r2SCAN predicts that KMgP in P4/nmm has a net moment of 0.00 μB/atom. PBE predicts that rhombohedral Sc6Cu2S7 in R-3 has a theoretical band gap of 0.00 eV. r2SCAN+rVV10 predicts that orthorhombic monopotassium arsenate has a density of 2.95 g/cm³, an energy above competing phases of -27 meV/atom and a cohesive energy of 4.01 eV/atom. In experiments on KH2AsO4 (tetragonal, I-42d), the density is 2.867 g/cm³. r2SCAN predicts that LuNiSi3 in Cmmm has a net moment of 0.00 μB/atom. LDA gives trigonal ZrSiC2 in P3m1 (remark: doubtful) a mean electron mass of 0.24 m_e. r2SCAN predicts that cubic ruthenium ditelluride has a mean lattice thermal conductivity with one isotope of each element at 300 K by the Boltzmann equation in r2SCAN of 19.41 W/(m K) and a share of the heat-carrying phonons' scattering that is by four-phonon collisions at 300 K by the Boltzmann equation in r2SCAN of 5 %. B3LYP-D3(BJ) gives GeHMe2(N1CCCC1), 210 °C a saddle energy on oxide of -0.07 eV and a reaction energy on oxide of -0.49 eV. r2SCAN+U gives tetragonal MnCs3I5 in I4/mcm a volume of 49.2 Å³/atom. PBEsol predicts that CdZnS2 in R3m has a lowest optical phonon at the zone centre (negative if imaginary) of 51.82 cm⁻¹. r2SCAN+D4 predicts that hexagonal GeS (germanium(II) sulfide) in P63mc has a barrier to sliding of 1.19 meV/Å². r2SCAN predicts that orthorhombic K2GeO3 (potassium metagermanate) in Cmc21 has a density of 3.05 g/cm³, an energy above competing phases of 15 meV/atom and a cohesive energy of 4.27 eV/atom. In the lab, K2GeO3 (phase not stated) shows a density of 3.4 g/cm³ (294.65 K). r2SCAN+rVV10 predicts that monoclinic ZrYKS4 in P21/m has a volume of 27.6 Å³/atom. r2SCAN gives orthorhombic Ir2TcW in Pmm2 a density of 19.11 g/cm³, a cohesive energy of 7.47 eV/atom and a states at Fermi level of 0.455 per eV per atom. PET-OMAD-S (machine-learned potential) gives face-centered cubic aluminium (at 10 GPa) a volume of 14.7 Å³/atom. As measured, Al (Fm-3m) at ambient pressure has a volume of 16.60 Å³/atom (diffraction). r2SCAN gives NaSr2GdTe4 in I4/mmm a density of 5.12 g/cm³, an energy above competing phases of 40 meV/atom and a cohesive energy of 3.98 eV/atom. EAM (force field) gives B2 cobalt monoaluminide in Pm-3m (at 3 GPa) (remark: without LO-TO splitting) a top optical phonon of 389 cm-1. r2SCAN predicts that orthorhombic CuCa2Si2 in Cmcm has a volume of 21.7 Å³/atom. r2SCAN predicts that BaSrLu2O5 in Cmcm has a density of 7.77 g/cm³, an energy above competing phases of 53 meV/atom and a cohesive energy of 6.36 eV/atom. PBE gives antifluorite disodium selenide a volume of 26.9 Å³/atom. Experimentally, Na2Se (Fm-3m) has a volume of 26.31 Å³/atom (diffraction). r2SCAN predicts that monoclinic Mn5Cu4F18 in C2 has a density of 4.41 g/cm³, an energy above competing phases of 26 meV/atom and a cohesive energy of 4.17 eV/atom. HSE06 gives LiZnHB2O5 in P1 a theoretical band gap of 5.91 eV. r2SCAN+rVV10 predicts that orthorhombic RbCeO3H in Pmma has a density of 4.90 g/cm³ and a cohesive energy of 5.15 eV/atom. PBEsol predicts that cubic In2PtLi in Fm-3m has an elastic constant C44 of 62.39 GPa, a Poisson's ratio (Hill average) of 0.341, a longitudinal speed of sound in a polycrystal of 3.758 km/s, a transverse speed of sound in a polycrystal of 1.847 km/s and an elastic Debye temperature of 239.0 K. PBE predicts that cubic KMgH3 (potassium magnesium hydride) in Pm-3m (remark: without LO-TO splitting) has a top optical phonon of 1161 cm-1. r2SCAN+rVV10, averaged at 300 K gives tetragonal NiTl2SiSe4 in I4/mcm a mean hole mass of 0.62 mₑ. PBE predicts that rhombohedral NaHSe (sodium hydroselenide) in R3m has an energy of formation of -0.58 eV/atom. Experiment gives NaHSe (II, R-3m) a formation enthalpy of -116.3 kJ/mol. PBEsol gives cubic NiHfGe in F-43m (remark: doubtful) a mean electronic relative permittivity of 19.64, a mean lattice thermal conductivity at 300 K of 19.12 W/(m K), a mean lattice thermal conductivity at 300 K with a single isotope of each element of 19.91 W/(m K) and a long-wavelength refractive index (mean over directions) of 4.432. r2SCANh predicts that tetragonal ScMgTe2I in I-4m2 has a theoretical smallest direct gap of 1.775 eV. r2SCAN predicts that monoclinic LaKSiS4 in P21/m has a theoretical band gap of 3.06 eV. rev-vdW-DF2 gives rhombohedral AlGaO3 in R3m a volume of 10.3 Å³/atom. r2SCAN predicts that monoclinic TaSn6OF15 in Cc has an electronic permittivity of 3.23. r2SCAN gives hexagonal Sn4CuBiTe6 in P63 a net moment of 0.00 μB/atom.